Calculated properties

Calculations on double perovskite La₂ZnTiO₆ with r²SCAN yield a bulk-to-shear modulus ratio of 2.27, a longitudinal speed of sound of 6.33 km s⁻¹, a speed of sound (transverse waves) of 3.33 km s⁻¹, an average sound velocity of 3.73 km s⁻¹, a Debye temp. of 480 K and a κ_L,min of 1.4 W m-1 K-1. With Boltzmann equation in r2SCAN, we obtain for GaAlF6 (R-3) (temperature: 300) an isotropic average of the lattice thermal conductivity tensor at 300 K (Boltzmann transport, r2SCAN meta-GGA) of 12.39 W m-1 K-1, a smallest principal value of the lattice thermal conductivity tensor at 300 K calculated with the r²SCAN functional of 10.9 W m-1 K-1, a max/min LTC anisotropy at 300 K (DFT-r2SCAN + BTE) of 1.41, a mean fractional phonon linewidth at T = 300 K from r²SCAN Boltzmann transport calculations of 1.45 % and a coherence fraction κ_C/(κ_P + κ_C) at 300 K from r2SCAN BTE calculations of 2.91 %. With r²SCAN, we obtain for Hf1 Nb2 Si2 (P4/mbm, tetragonal) a ratio of absorption cross-section to particle volume for a small sphere suspended in water at wavelengths of 400 to 700 nm of 12 μm²/μm³ and a ratio of absorption cross-section to particle volume for a small sphere suspended in water at wavelengths of 700 to 1350 nm of 4.3 μm²/μm³. Calculations on Cu3 Sr1 Zn2 (Cmcm, orthorhombic) with r²SCAN yield a bare plasma frequency ω_pl of 4.43 eV, a r.m.s. Fermi speed of 5.42 ×10⁵ m/s, a product of resistivity and mean free path of 15.0 ×10⁻¹⁶ Ω m², a lowest Drude plasma frequency of 3.36 eV, a plasma frequency along the direction where it is highest of 4.95 eV and a ρ_0λ along the best axis of 12.4 ×10⁻¹⁶ Ω m². With r²SCAN, we obtain for Gd1 Ni3 (R3̄m, rhombohedral) a magnetization of 1.34 T and a spin polarisation at the Fermi level of 37 %. In experiments on Gd1 Ni3 (R-3m), the net moment is 1.64 μB/atom (roughly). Calculations on Cs4 Np1 Te8 Y3 (R3̄m, rhombohedral) with r2SCAN+rVV10 yield an occupation n_5s per Te atom of 1.7, a band center ε_5s − E_VBM of occupied Te states of -10.72 eV, an occupation n_5p per Te atom of 4.8 and a band center ε_5p − E_VBM of occupied Te states of -2.18 eV. Calculations on Cd1 Cs1 Gd1 O3 (Cmcm, orthorhombic) with r²SCAN yield a hole eff. mass (c direction) of 2.9 m_0 and an a-axis hole effective mass of 3.0 m_0. With r2SCAN+rVV10, we obtain for Mn1 Se8 Zr3 (R3̄m, rhombohedral) an interlayer sliding barrier of 2.35 meV/Å² and an interlayer sliding barrier (at the harder gap if there are two) of 2.35 meV/Å². Calculations on C₂₃H₁₁F₅Te₂S₂ (P1̄, triclinic) with DD-r2SCANH yield a calculated smallest direct gap of 2.801 eV. Calculations on C12H12CoN4O4 (C2/c) with r2SCAN+rVV10 yield a mean-field estimate of the ordering temperature of 42 K, a paramagnetic Curie temperature θ_p of -42 K, a magnon band width of 7.2 meV and a maximum spin wave speed c_max of 6.0 km s⁻¹. Calculations on n-type carriers in F6 Ga1 Y1 (Fm3̄m, cubic) with r2SCAN + spin-orbit coupling yield a (PF/τ)_max (300 K) of 3.3 ×10¹⁰ W/(m K² s), a (PF/τ)_max (600 K) of 9.0 ×10¹⁰ W/(m K² s) and a (PF/τ)_max (900 K) of 16 ×10¹⁰ W/(m K² s). With GGA-PBEsol, we obtain for Zr6Zn5In (Immm) a minimum optical phonon frequency ω_min at the Γ point (imaginary modes negative) of 81.23 cm⁻¹.